r2SCAN meta-GGA gives RuOsP4 (P2/m) a V/N of 15 Å3/atom. r2SCAN+rVV10 gives barium rhodium arsenide (BaRhAs) (P213) a bulk modulus B0 of 80 GPa. r2SCAN meta-GGA predicts that the Ba-Pd-Sn compound BaPdSn3 (I4mm) has a bulk modulus B0 of 62 GPa. As measured, GaSb0.5As0.5 (alloy, F-43m) has a band gap of 0.81 eV. G0W0 with spin-orbit coupling predicts that chalcopyrite-ordered GaSb0.5As0.5 has a calculated Eg of 0.9 eV. r2SCAN meta-GGA gives lead hafnium fluoride (PbHfF6) (Cmme) a density of states effective mass for electrons of 5.1 m0, an effective density of states in the conduction band at room temperature of 2.9e+20 cm^-3, a splitting between the lowest and second-lowest conduction bands of 0.49 eV, a hole eff. mass of 1.0 m0, a valence-band density-of-states effective mass of 1.7 m0 and a NV (300 K) of 5.7e+19 cm^-3. SevenNet-0 (machine-learned potential) predicts that ordered GaAs0.375Sb0.625 (P3m1) has a V/N of 28 Å3/atom. DFT (PBEsol) gives the (110) surface of Sr3LaO4 (Pm-3m) a work function Φ of 2.3 eV. r2SCAN meta-GGA predicts that the Sm-Cu-Pb compound SmCuPb (P63mc) has an average QTAIM charge of Sm of 1.47 e, an average QTAIM charge of Cu of -0.50 e and an average QTAIM charge of Pb of -0.97 e. PET-OMat-S (machine-learned potential) predicts that a neutral Ti vacancy (next to 1 Ir, 4 Rh and 9 Ti) in Ti4IrRh (P4/mmm) (24-atom cell, from the pure elements) has an E_form of 2.9 eV. r2SCAN with HSE06 band edges gives Li on Sr's site in Sr2Sc2(B2O5)(BO3)2 (P-1) (remark: further charges may be stable) a ZPL of the conduction-band-to-defect transition (initial charge state 0) of 4.89 eV, a Franck-Condon shift dFC for capture of an electron by a center of charge 0 of 1.36 eV, an average vibrational quantum for electron capture by a centre of charge 0 of 88 meV, a classical barrier for nonradiative electron capture in the 0 charge state of 2.28 eV, an emission peak energy for radiative electron capture in charge state 0 of 3.53 eV and a luminescence band width at room temperature for capture of an electron by the defect with charge 0 of 0.85 eV. r2SCAN meta-GGA gives the W10Ge10Si9 (001) surface (Amm2) an E_surf of 1.4 J m⁻². Experimentally, BiSBr (Pnma) has a = 8.155, b = 4.064, c = 9.86 Å (powder X-ray diffraction, on the paper's own axes). HSE06 hybrid DFT predicts that demicheleite-(Br) (bismuth sulfide bromide) (Pnma) has a length of lattice vector a of 8.234 Å, a lattice constant b of 4.054 Å and a cell length c of 10.986 Å. r2SCAN meta-GGA predicts that calcium aluminum oxide (Ca3AlO) (Pm-3m) (+1% uniaxial strain along [110], other dimensions held) has a min. optical phonon freq. at Γ (imag. as negative) of 147.5 1/cm. r2SCAN+SOC predicts that p-type transport in Ba3Ge2B6O16 (P-1) (remark: The holes are so heavy that they may hop rather than move in bands, which the calculation assumes) has a S (600 K, doping 1e+18 cm⁻³) of 776 uV/K, a S (600 K, doping 1e+19 cm⁻³) of 577 uV/K, a S (600 K, doping 1e+20 cm⁻³) of 379 uV/K and a S (600 K, doping 1e+21 cm⁻³) of 179 uV/K. r2SCAN meta-GGA predicts that potassium praseodymium oxide (KPrO2) (R-3m) has a max. polar LO freq. of 496 1/cm. r2SCAN meta-GGA gives the Sc-Rh-Sn compound Sc2Rh3Sn2 (R3m) a heat of formation of -1.0 eV atom⁻¹. When Mg2SiO4 (Pnma) is measured, the optical gap is 8.4 eV (optical absorption and reflectivity). HSE06 hybrid DFT gives Mg2SiO4 (dimagnesium silicate) (Imma) a calculated Eg of 6.6 eV. r2SCAN meta-GGA gives strontium palladium germanide (Sr3Pd4Ge4) (Immm) a modulus of rigidity (G) of 32.2 GPa, an elastic modulus of 84.7 GPa, a Poisson coefficient of 0.32, a density ρ of 6.71 g/cm3, a bulk modulus of 75.0 GPa and a universal anisotropy index A^U of 0.22. r2SCAN meta-GGA predicts that calcium zinc oxide (Ca6Zn2O) (P21/c) has a modulus of rigidity (G) of 13.1 GPa, an elastic modulus of 34.0 GPa, a Poisson coefficient of 0.30, a density ρ of 2.61 g/cm3, a bulk modulus of 26.3 GPa and a universal anisotropy index A^U of 1.5. r2SCAN+rVV10 predicts that palladium sulfide (Pd2S3) (Pmmn) has an exfoliation energy normalised by in-plane area of 15.7 meV Å⁻², an exfoliation energy per atom of 52 meV per atom, an E_exf (lower-energy stacking) of 18.8 meV Å⁻² and an ionisation energy I of the free-standing layer of 5.15 eV. r2SCAN meta-GGA predicts that the Hf-Nb-Mo compound HfNb2Mo (Immm) has a volume-specific absorption cross-section σ_abs/V of a small sphere in H₂O (400–700 nm) of 12 μm²/μm³ and a volume-specific absorption cross-section σ_abs/V of a small sphere in H₂O (700–1350 nm) of 4.6 μm²/μm³. HSE06+SOC gives n-type conduction in NaOH·H2O (Pbca) a S (900 K, doping 1e+18 cm⁻³) of -549 uV/K, a S (900 K, doping 1e+19 cm⁻³) of -352 uV/K and a S (900 K, doping 1e+20 cm⁻³) of -168 uV/K. r2SCAN meta-GGA predicts that La12Ru6Bi (Im-3) has a Bi 6s electron count per atom (filled states) of 1.7, a DOS-weighted average of E − EF over occupied Bi 6s states of -10.70 eV, a Bi 6p electron count per atom (filled states) of 3.7 and a DOS-weighted average of E − EF over occupied Bi 6p states of -2.31 eV. r2SCAN+rVV10 gives C5H4ClN2O2Rh (P21/c) an average QTAIM charge of Rh of 0.68 e, an average QTAIM charge of C of 0.62 e, an average QTAIM charge of O of -1.19 e, an average QTAIM charge of N of -0.82 e, an average QTAIM charge of H of 0.22 e and an average QTAIM charge of Cl of -0.63 e.